RuLi<sub>4</sub>SbO<sub>6</sub> in C2 was studied in r²SCAN, where its largest sphere-integrated spin magnetic moment equals 0.62 μB.
barium yttrium cobalt oxide (Ba<sub>2</sub>YCoO<sub>5</sub>) in P2<sub>1</sub> was studied in r²SCAN+U, where its largest sphere-integrated spin magnetic moment equals 2.70 μB and its relative energy of the lowest-lying non-altermagnetic spin structure (lowest altermagnet taken as zero) equals -60 meV per magnetic atom.
MnPO<sub>4</sub> in P-1 was studied in r²SCAN+U, where its largest sphere-integrated spin magnetic moment equals 3.28 μB.
Within r²SCAN+U, sodium cobalt oxide (Na<sub>5</sub>Co<sub>2</sub>O<sub>5</sub>) in C2/c is found to have a largest sphere-integrated spin magnetic moment of 2.72 μB, an average spin splitting in the highest 1 eV of occupied states of 0.014 eV, an average spin splitting within 1 eV above the conduction band minimum of 0.019 eV and a relative energy of the lowest-lying non-altermagnetic spin structure (lowest altermagnet taken as zero) of 0.5 meV per magnetic atom.
gadolinium chromium sulfide (GdCrS<sub>3</sub>) in Pnma was studied in r²SCAN, where its largest sphere-integrated spin magnetic moment equals 7.00 μB.
yttrium selenide (Y<sub>3</sub>Se) in R-3m was studied in r²SCAN+rVV10, where its largest sphere-integrated spin magnetic moment equals 0.56 μB.
Within r²SCAN, NbVPt₂ in #65 is found to have a largest sphere-integrated spin magnetic moment of 1.54 μB.
copper manganese oxide (Cu<sub>2</sub>Mn<sub>3</sub>O<sub>8</sub>) in C2/m was studied in r²SCAN+U, where its largest sphere-integrated spin magnetic moment equals 2.62 μB.
Within r²SCAN, vanadium chromium zinc carbide (V<sub>4</sub>Cr<sub>2</sub>Zn<sub>3</sub>C<sub>3</sub>) in C2/c is found to have a largest sphere-integrated spin magnetic moment of 1.94 μB and a relative energy of the lowest-lying non-altermagnetic spin structure (lowest altermagnet taken as zero) of -126 meV per magnetic atom.
the Sc-Co-Al compound Sc<sub>5</sub>Co<sub>4</sub>Al in P4/mmm was studied in r²SCAN, where its largest sphere-integrated spin magnetic moment equals 1.28 μB.
the La-Y-Mg compound La<sub>2</sub>YMg in P4/mmm was studied in r²SCAN, where its largest sphere-integrated spin magnetic moment equals 0.28 μB.
cesium iron fluoride (Cs<sub>4</sub>Fe<sub>3</sub>F<sub>10</sub>) in Cmce was studied in r²SCAN+U, where its largest sphere-integrated spin magnetic moment equals 3.46 μB, its average spin splitting in the highest 1 eV of occupied states equals 0.000 eV, its average spin splitting within 1 eV above the conduction band minimum equals 0.00 eV and its relative energy of the lowest-lying non-altermagnetic spin structure (lowest altermagnet taken as zero) equals 0.0 meV per magnetic atom.
niobium iron germanide (Nb<sub>3</sub>Fe<sub>4</sub>Ge<sub>4</sub>) in Immm was studied in r²SCAN, where its largest sphere-integrated spin magnetic moment equals 2.48 μB and its relative energy of the lowest-lying non-altermagnetic spin structure (lowest altermagnet taken as zero) equals -4.1 meV per magnetic atom.
Within r²SCAN, strontium manganese germanide (SrMnGe) in P4/nmm is found to have a largest sphere-integrated spin magnetic moment of 4.03 μB. In the lab, it shows an ordered moment of 3.29 μB (for Mn, at a low temperature, by neutron diffraction).
lutetium chromium boride (LuCrB<sub>4</sub>) in Pbam was studied in r²SCAN, where its largest sphere-integrated spin magnetic moment equals 1.52 μB and its relative energy of the lowest-lying non-altermagnetic spin structure (lowest altermagnet taken as zero) equals -177 meV per magnetic atom.
strontium cobalt fluoride (SrCoF<sub>4</sub>) in P2<sub>1</sub> was studied in r²SCAN+U, where its largest sphere-integrated spin magnetic moment equals 2.62 μB and its relative energy of the lowest-lying non-altermagnetic spin structure (lowest altermagnet taken as zero) equals -16 meV per magnetic atom.
Within r²SCAN, the Zr-Ti-Bi compound ZrTi<sub>3</sub>Bi<sub>2</sub> in C2/m is found to have a largest sphere-integrated spin magnetic moment of 1.02 μB.
scandium vanadium gallium nitride (Sc<sub>2</sub>VGaN) in P4/mmm was studied in r²SCAN, where its largest sphere-integrated spin magnetic moment equals 1.57 μB.
iron rhodium selenide (FeRh<sub>2</sub>Se<sub>4</sub>) in Cm was studied in r²SCAN, where its largest sphere-integrated spin magnetic moment equals 3.07 μB.
the Ba-Ni-Rh compound BaNiRh<sub>2</sub> in R-3m was studied in r²SCAN, where its largest sphere-integrated spin magnetic moment equals 0.67 μB.
Within r²SCAN, the Mn-Pd-Cu compound MnPd<sub>3</sub>Cu<sub>4</sub> in I4/mmm is found to have a largest sphere-integrated spin magnetic moment of 4.11 μB.
manganese indium tin carbide (Mn<sub>4</sub>InSnC<sub>2</sub>) in P-6m2 was studied in r²SCAN, where its largest sphere-integrated spin magnetic moment equals 2.64 μB and its relative energy of the lowest-lying non-altermagnetic spin structure (lowest altermagnet taken as zero) equals -11 meV per magnetic atom.
maricite-type MnNaPO<sub>4</sub> was studied in r²SCAN+U, where its largest sphere-integrated spin magnetic moment equals 4.19 μB, its average spin splitting in the highest 1 eV of occupied states equals 0.005 eV, its average spin splitting within 1 eV above the conduction band minimum equals 0.008 eV and its relative energy of the lowest-lying non-altermagnetic spin structure (lowest altermagnet taken as zero) equals 0.8 meV per magnetic atom.
Cr2O5 in P-1 was studied in r²SCAN+U+rVV10, where its largest sphere-integrated spin magnetic moment equals 0.75 μB.